Computed values

[PBEsol+DMFT at 600 K with a fixed double counting] trigonal Nb₆Mn₆BeSi₃As₂ in P3, double counting: fixed, bands: pbesol, kelvin: 600: proportion of states on the magnetic ions at the poorer edge of the DMFT band gap, defined as 0 if the gap is absent or set by a broad band = 0.00 %
[r2SCAN] orthorhombic BaCu₃Ga in Imma: D(EF) = 0.38 per eV per atom
[r2SCAN] tetragonal AgInGeS₄ in I-4 (remark: signs depend on the cell's orientation): NLO coefficient d31 = 17.7 pm/V, NLO coefficient d14 = -17.5 pm/V
[r2SCAN+rVV10] TaNi2Te2S in P21/m: density of states at the Fermi energy including spin-orbit interaction = 0.50 per eV per atom
[r2SCAN] AuOF in R-3: wavenumber of the highest-lying longitudinal polar phonon = 682 cm⁻¹
[r2SCAN] thio-LISICON Li₄GeS₄: ratio of bulk modulus to shear modulus = 1.97, longitudinal wave velocity = 5.09 km/s, sound velocity vT (shear mode) = 2.80 km/s, mean acoustic wave velocity = 3.12 km/s, ΘD = 350 K, glass limit of κ_lat = 0.85 W/(m K)
[r2SCAN with HSE06 band edges] monoclinic AgSnO(AsO₄) in C2/c, Sn vacancy, in equilibrium with the competing phases the host would decompose into: formation energy (charge +1, Fermi level at VBM) = 5.13 eV, formation energy (charge -1, Fermi level at VBM) = 5.73 eV, formation energy (charge -2, Fermi level at VBM) = 6.14 eV
[r2SCAN] rhombohedral Sr₂ScNi₉ in R-3m: resistivity–mean free path product along the worst axis = 26.4 ×10⁻¹⁶ Ω m², degree of spin polarization of the current = 0.0 %
[r2SCAN] orthorhombic Pt₃Sb in Cmmm: density of states at the Fermi energy including spin-orbit interaction = 0.64 per eV per atom
[r2SCAN+rVV10] trigonal ordered In₀.₅Ga₀.₅Se₀.₅S₀.₅ in P-3m1, temp. 600 K: lattice thermal conductivity κL in the a direction = 8.6 W/(m K), lattice thermal conductivity along [010] = 8.6 W/(m K), κ_lat (c axis) = 0.76 W/(m K)
[r2SCAN + SOC] trigonal K₃Nb₃O₆(BO₃)₂ in P31m, conduction-band electrons: peak relaxation-time-normalized power factor at 300 K with S at least 100 μV K⁻¹ in absolute value = 4.3 ×10¹⁰ W/(m K² s)
[HSE06] orthorhombic LaSnSiSb in Pmmm (remark: doubtful: the cell and its end members may not have kept one structure): mixing enthalpy with respect to P4/mmm LaSn₂Sb and P4/mmm LaSi₂Sb = 28.80 meV per atom
[LDA] A15 V₃Au, under biaxial strain of +2.4% in the (001) plane (remark: doubtful: the average over energy may be far from the value at the Fermi level itself, and can even change the other way): density of electronic states g(E) within roughly 0.2 eV on either side of the Fermi level = 1.772 states/eV per atom
[PBE] orthorhombic LuNiC₂ in Amm2: length of lattice vector a = 3.478 angstrom, b = 4.492 angstrom, unit cell dimension c = 5.954 angstrom; vs lab value: a = 3.447, b = 4.473, c = 5.979 Å (orthorhombic CeNiC2-type, Amm2 setting, powder XRD, on the paper's own axes)
[LDA] zinc-blende BeSe in F-43m, +3% biaxial strain in the (001) plane, other dimensions held: E_strained − E_unstrained = 16.36 meV per atom, mean in-plane stress σ∥ (positive = tensile) = 5.177 GPa
[r2SCAN] thortveitite-type Zn₂P₂O₇: calculated density = 4.28 g cm⁻³, energy relative to the most stable decomposition products = 10 meV per atom, cohesion energy = 4.87 eV per atom; vs lab value: Zn2P2O7 (α, C2/c): density 4.13 g/cm³ (single crystal, X-ray density, X-ray diffraction)
[r2SCAN] tetragonal WMo₆Cr in P4/mmm: Fermi-level DOS projected onto W 5d orbitals (per eV per W atom) = 0.27, Fermi-level DOS projected onto Mo 4d orbitals (per eV per Mo atom) = 0.44, Fermi-level DOS projected onto Cr 3d orbitals (per eV per Cr atom) = 0.57
[PBEsol] Al3NP2 in P-4m2: elastic modulus C33 = 129.7 GPa, elastic modulus C44 = 67.86 GPa, Poisson's ratio (Voigt–Reuss–Hill average) = 0.284, estimated Vickers hardness (empirical correlation) = 8.279 GPa, isotropic aggregate VP = 8.299 km/s, transverse sound velocity vt of the polycrystalline aggregate = 4.556 km/s
[r2SCAN] spinel ZnIn₂S₄: vibrational Helmholtz energy A_vib at 50 K = 36 meV per atom, vibrational Helmholtz energy A_vib at 100 K = 32 meV per atom, vibrational Helmholtz energy A_vib at 200 K = 15 meV per atom, vibrational Helmholtz energy A_vib at 298 K = -12 meV per atom, vibrational Helmholtz energy A_vib at 600 K = -138 meV per atom, vibrational Helmholtz energy A_vib at 1000 K = -364 meV per atom
[PBEsol] Cs2SeI4 in I4/mmm: electron effective mass m* = 0.51 m₀
[LDA (VWN)] rhombohedral Mg₂Cu₃As in R-3m: density of electronic states g(E) within roughly 0.2 eV on either side of the Fermi level = 0.268 states/eV per atom
[r2SCAN+rVV10] monoclinic Tl₃YSb₂Te₆ in C2/m: formation energy relative to the convex hull = 5 meV per atom, cohesion energy = 3.24 eV per atom, calculated density = 7.02 g cm⁻³, formation energy with SOC = -0.535 eV per atom
[r2SCAN] orthorhombic BiF₃: electron effective mass m* = 1.80 m₀
[PBEsol] cuprite Cu₂O, under +2.25% shear between [110] and [001]: electron effective mass m* = 0.97 m₀; vs lab value: unstrained Cu2O (Pn-3m): electron mass 0.96 m_e
[vdW-DF2] pyrophanite (MnTiO3) in R-3: cell volume per atom = 11.4 Å^3/atom; vs lab value: volume 10.89 Å³/atom (diffraction)
[r2SCAN+rVV10] glassy In₀.₆₂Sn₀.₂₄W₀.₁₄O₁.₈₃ (remark: a learned potential made the glass): mass density (ρ) = 6.92 g cm⁻³
[r2SCAN] orthorhombic ZnSiN₂ in Pna2₁, Cu at the Zn position, 1 of 8 replaced: net spin magnetisation per cell = 1 μ_B, largest atomic spin magnetic moment = 0.563 μ_B
[r2SCAN] cubic Ba₃SrNi in Pm-3m: bulk modulus B = 14 GPa
[r2SCAN+rVV10] rhombohedral Rb₃Ho₃PaS₈ in R-3m (remark: 4f levels left out): formation energy relative to the convex hull = 11 meV per atom, calculated density = 4.80 g cm⁻³, total moment (4f moments not included) = 0.00 μB per formula unit, formation energy with SOC = -2.111 eV per atom
[PBEsol] triclinic ordered Hg₀.₂Mg₀.₄Zn₀.₄S₀.₂Te₀.₈ in P1, using the HgZn₂Cd₂STe₄ cell parameters: directionally averaged hole effective mass (harmonic mean) = 0.261 m₀
[r2SCAN] trigonal Sr₃Ga₃SbSi₂O₁₄ in P321, temp. 600 K: phonon frequency at which cumulative κ_lat reaches 50% of the total = 61 cm⁻¹, phonon frequency at which cumulative κ_lat reaches 90% of the total = 344 cm⁻¹
[r2SCAN+rVV10] monoclinic La₅AsS₅ in C2/m (remark: metallic, and in good metals electrons carry most of the heat): ratio of bulk modulus to shear modulus = 1.95, longitudinal wave velocity = 4.77 km/s, sound velocity vT (shear mode) = 2.63 km/s, mean acoustic wave velocity = 2.94 km/s, ΘD = 287 K, glass limit of κ_lat = 0.60 W/(m K)